Task: estimate the DFT (PBEsol) result for MoAs in I41md.
Answer: volume 16 Å3/atom

When PtSn (P63/mmc) is measured, the volume is 19.78 Å³/atom (diffraction).
Task: estimate the DFT (LDA) result for NiAs-type PtSn in P6$_{3}$/mmc.
Answer: volume 20 Å3/atom

Task: estimate the HSEsol result for SnGe3 in R-3m.
Answer: volume 25 Å3/atom

Q: What does rev-vdW-DF2 give for NbSSe$_{5}$Sn$_{2}$ in P3m1 (P = 3 GPa)?
A: The volume is 22 Å3/atom.